Simulation summary

1. NbGaCa4O8 in P21/c: a hybrid's calculation of manganese's light (HSE06 ΔSCF on r2SCAN+U's structure, scaled to measurement) energy of Mn²⁺'s emission 1.901 eV
2. Be2CdCaF8 in I-4: a hybrid's calculation of manganese's light (HSE06 ΔSCF on r2SCAN+U's structure, scaled to measurement) energy of Mn²⁺'s emission 2.62 eV
3. Sr3AlO4F in I4/mcm: a hybrid's calculation of manganese's light (HSE06 ΔSCF on r2SCAN+U's structure, scaled to measurement) energy of Mn²⁺'s emission 1.833 eV
4. BeMgF4 in I41/a: a hybrid's calculation of manganese's light (HSE06 ΔSCF on r2SCAN+U's structure, scaled to measurement) energy of Mn²⁺'s emission 2.5 eV